Task: estimate the r2SCAN shifted to the HSE06 gap result for K3LiPb2O6 (C2/m).
Answer: refractive index at 589 nm normal to the ab plane 2.00, nb(589 nm) 2.10 and refractive index n along [100] at λ = 589 nm 2.10

Task: estimate the PET-OMat-S+D3(BJ) (machine-learned potential) result for Zr3Pt2NiGe3 (P3m1) (remark: without LO-TO splitting).
Answer: highest optical phonon frequency at Γ 266 cm^-1

Q: What does GW (G₀W₀@r2SCAN) give for Sr3ZnPtO6 (R-3c)?
A: The theoretical band gap is 4.70 eV.

Task: estimate the r2SCAN+rVV10 result for Hg4SiO4 (Cc).
Answer: theoretical band gap 1.13 eV

Q: What does LDA give for ZrSe2 (R-3m) (-1.5% biaxial strain in the (0001) plane)?
A: The V/N is 24.2 Å³ per atom.

Q: What does r²SCAN give for Sc3Pt2Zn (P-3m1)?
A: The shear elastic modulus is 44.6 GPa, the E is 120 GPa, the Poisson's coefficient ν is 0.34, the mass per unit volume is 9.14 g/cm3, the K is 125 GPa and the AU is 0.51.

Q: What does r²SCAN give for Ag3Au2Sn (Fddd)?
A: The free-carrier plasma frequency is 6.22 eV, the Fermi velocity vF (rms) is 10.1 ×10⁵ m/s, the product of electrical resistivity ρ and carrier mean free path λ is 13.4 ×10⁻¹⁶ Ω m², the minimum plasma frequency is 5.87 eV, the Drude plasma energy (maximum over directions) is 6.44 eV and the product of bulk resistivity and mean free path (ρ0λ) along the optimal axis is 11.9 ×10⁻¹⁶ Ω m².

Task: estimate the r²SCAN result for the VSi2–Si (100) interface, with Ir segregated at the interface.
Answer: interfacial energy γ 1.23 J m⁻²

Task: estimate the HSE06 result for K3RbCl4F4 (Amm2).
Answer: mean interatomic distance between potassium and its 5 nearest neighbouring atoms 2.713 Å

Q: What does r2SCANh give for SiO2 (P1)?
A: The theoretical smallest valence-to-conduction band gap at the same k-point is 7.363 eV.
Measurements on SiO2 (P42/mnm) find an optical gap of 8.75 eV (single crystal, 290 K, optical absorption threshold).

Q: What does r²SCAN give for Mg14ZnIn (P4/mmm)?
A: The critical temperature Tc (Coulomb pseudopotential μ* = 0.10) is 0.16 K and the critical temperature Tc (Coulomb pseudopotential μ* = 0.16) is 0.00 K.

Task: estimate the r²SCAN result for Fe7RhSe16 (R-3).
Answer: bulk elastic modulus 127 GPa

Task: estimate the r²SCAN result for MgTi5Pt6 (Immm).
Answer: density of states at the Fermi energy 0.64 per eV per atom

Q: What does r2SCAN+rVV10 shifted to the HSE06 gap give for C15H8Cl5NO (P-1)?
A: The principal refractive index at 589 nm (30° from a) is 1.74, the index of refraction at 43° to the b-axis for a wavelength of 589 nm is 1.85 and the refractive index (589 nm, 45° from c) is 2.03.

Task: estimate the r²SCAN result for Sr2NiH6 (Cmce).
Answer: hole effective mass along the c axis 0.46 m_e and hole effective mass along the b axis 0.47 m_e

Q: What does HSE03 give for La2Hf2O5Se2 (I4/mmm) (+1.5% biaxial strain in the (001) plane)?
A: The theoretical band gap is 2.75 eV.

Task: estimate the r²SCAN result for PdAsO4 (Pnc2).
Answer: magnetic moment per atom 0.00 μB per atom

Q: What does PBEsol give for As substituting for Se (site 5 of 5) in Mg2Cd4Se5Te (P1) (1 in 20)?
A: The substitutional energy is 2.25 eV.

Q: What does HSE06 with r2SCAN's spin-orbit shift give for a SnS2/WSeS van der Waals heterostructure?
A: The theoretical band gap Eg of the bottom layer is 1.90 eV and the theoretical band gap Eg of the top layer is 2.46 eV.

Q: What does r²SCAN give for ScZnSi (P6_3/mmc)?
A: The ħω_p (intraband, unscreened) is 3.02 eV, the minimum unscreened ħω_p over polarizations is 2.29 eV, the energy of the lowest-lying plasmon is 15.29 eV, the total solar absorptance of an opaque surface is 46 %, the luminous transmittance of a 10 nm thick film is 23 % and the hyperbolic spectral bandwidth Δ(ħω) is 0.07 eV.

Task: estimate the r²SCAN result for CuSiP2 (I-42d).
Answer: theoretical band gap 0.00 eV

Q: What does r²SCAN give for Mn2PtGe (P4/mmm)?
A: The V/N is 14.8 Å³ per atom.

Task: estimate the HSE06 result for SrCa7Mn7TiO21 (P1).
Answer: largest unsigned sphere-projected magnetic moment among manganese sites 3.38 μB

Task: estimate the r²SCAN result for Ti6ZnSn (Pm-3).
Answer: max. atomic moment 0.55 μB, magnetization 0.00 T, absolute spin polarisation at the Fermi level 0.00 % and energy change from FM to the most stable non-FM ordering -10 meV per magnetic atom

Q: What does r2SCAN+rVV10 give for Y2SnAt2 (R-3m)?
A: The energy above hull (E_hull) is 0.0 meV per atom, the mass per unit volume is 6.52 g/cm3, the E_form (SOC) is -1.088 eV/atom and the N(EF) including spin-orbit coupling is 0.09 per eV per atom.

Task: estimate the r2SCAN+rVV10 result for BaGa2SnS6 (C2/c).
Answer: bulk elastic modulus 53 GPa

Task: estimate the r2SCAN with HSE06 band edges result for interstitial Zr in HfZrO4 (P21) (remark: further charges may be stable).
Answer: (0/+) thermodynamic transition level above the valence band edge 4.00 eV and donor ionization energy (0/+) 1.71 eV

Q: What does DD-r2SCANH give for BaLaCuS3 (Cmcm)?
A: The theoretical band gap is 2.70 eV.

Task: estimate the r²SCAN result for BaBi2O5 (Cmcm).
Answer: N(EF) including spin-orbit coupling 0.05 per eV per atom

Q: What does HSE06 give for a statistically disordered mixed crystal of GaSb0.889As0.111 (F-43m)?
A: The bandgap Eg (VBM → CB at L) is 1.05 eV.

Q: What does r²SCAN give for Pd9Cu2Zn (P4/mmm)?
A: The reflectance at 450 nm is 64 %, the reflectance at 550 nm is 66 %, the reflectance at 633 nm is 69 % and the reflectance at 650 nm is 69 %.

Q: What does HSE06 give for a carbon-for-aluminum substitution (C_Al) in amorphous O0.6Al0.4 (remark: this method missed its lab check; a learned potential made the glass)?
A: The SD of vertical charge transition level from E_VBM across defect sites (q: 0 → +1) is 0.73 eV and the SD of vertical charge transition level from E_VBM across defect sites (q: 0 → -1) is 0.74 eV.